With hybrid DFT (HSE06), we obtain for chalcopyrite As2GeMg a mean atomic volume of 25 Å3/atom.

Calculations on AuPdRhZn3Zr3 (P-6) with DFT (r2SCAN) yield a mean atomic volume of 17 Å3/atom.

Calculations on Si3VW4 (I4/mcm) with DFT (r2SCAN) yield a mean atomic volume of 14 Å3/atom.

Calculations on MgMnO6Si2 (Pbca) with r2SCAN+U yield a mean atomic volume of 11 Å3/atom.

With DFT (r2SCAN), we obtain for PtRb2 (Fm-3m) a mean atomic volume of 40 Å3/atom.

Calculations on CdSb2SnSr (Cmc21) with DFT (r2SCAN) yield a mean atomic volume of 31 Å3/atom.

Calculations on ordered GaP0.8As0.2 (I-4m2) with DFT (r2SCAN) yield a mean atomic volume of 21 Å3/atom.

With DFT-PBEsol, we obtain for Ti2Ag5 (I4/mmm) (-1.5% uniaxial strain along [100]) a mean atomic volume of 17 Å3/atom.

Calculations on SrFeSb2O6 (R3) with DFT-PBEsol yield a mean atomic volume of 14 Å3/atom.

With r2SCAN+U, we obtain for O6Ta2V (Pbcn) a mean atomic volume of 12 Å3/atom. In the lab, O6Ta2V (P42/mnm) shows a volume of 11.05 Å³/atom (diffraction).

Calculations on AgBa2NpS5 (Cmc21) with r2SCAN+rVV10 yield a mean atomic volume of 26 Å3/atom.

Calculations on LaSr (Pbcm) with DFT (r2SCAN) yield a mean atomic volume of 48 Å3/atom.

Calculations on ordered InP0.8As0.2 (R-3m) with DFT (r2SCAN) yield a mean atomic volume of 21 Å3/atom.

With DFT (r2SCAN), we obtain for KTlO (C2/m) (-0.8% uniaxial strain along [100]) a mean atomic volume of 23 Å3/atom. Experimentally, unstrained KTlO (C2/m) has a volume of 23.41 Å³/atom (diffraction).

With PET-OMAD-S (machine-learned potential), we obtain for Ag2CdS4Si (Pmn21) a mean atomic volume of 22 Å3/atom.

Calculations on Ga2In2Pd7 (P-1) with DFT (r2SCAN) yield a mean atomic volume of 16 Å3/atom.

Calculations on Fe7Ni (I4/mmm) with DFT (r2SCAN) yield a mean atomic volume of 12 Å3/atom.

With DFT (r2SCAN), we obtain for B6Ir9La2 (P6/mmm) a mean atomic volume of 14 Å3/atom.

Calculations on AuHfInMg (P4mm) with DFT (r2SCAN) yield a mean atomic volume of 20 Å3/atom.

With r2SCAN+rVV10, we obtain for F3K2MoNaO3 (R3) a mean atomic volume of 14 Å3/atom.

With DFT (r2SCAN), we obtain for CrPV (Ima2) a mean atomic volume of 12 Å3/atom.

With DFT (r2SCAN), we obtain for Ni2GeSi (Pmc21) (+0.8% uniaxial strain along [100]) a mean atomic volume of 13 Å3/atom.

With r2SCAN+rVV10, we obtain for HIPaSe (R3m) a mean atomic volume of 25 Å3/atom.

With DFT (r2SCAN), we obtain for Fe2Se3 (Pmmn) a mean atomic volume of 25 Å3/atom.

With rev-vdW-DF2, we obtain for F8MgO2V2 (C2/m) (+1% biaxial strain in the (001) plane) a mean atomic volume of 14 Å3/atom.

With WC, we obtain for CCaO3 (Imm2) a mean atomic volume of 12 Å3/atom. Experimentally, CCaO3 (R-3c) has a volume of 12.20 Å³/atom (diffraction).

With DFT (r2SCAN), we obtain for Ba2In3Ge (Cm) a mean atomic volume of 32 Å3/atom.

With DFT (LDA), we obtain for B2BaPt2 (I4/mmm) a mean atomic volume of 17 Å3/atom.

With DFT-PBEsol, we obtain for Mg3HgZn4Te8 (P3m1) a mean atomic volume of 31 Å3/atom.

With PET-OMat-S (machine-learned potential), we obtain for Pb3Si13 (R3m) a mean atomic volume of 24 Å3/atom.

With r2SCAN+rVV10, we obtain for AsBa2GaO (P21/m) a mean atomic volume of 27 Å3/atom.

With PET-OMat-S (machine-learned potential), we obtain for CuNi2Sn (I-4m2) a mean atomic volume of 13 Å3/atom. In the lab, CuNi2Sn (Fm-3m) shows a volume of 13.05 Å³/atom (diffraction).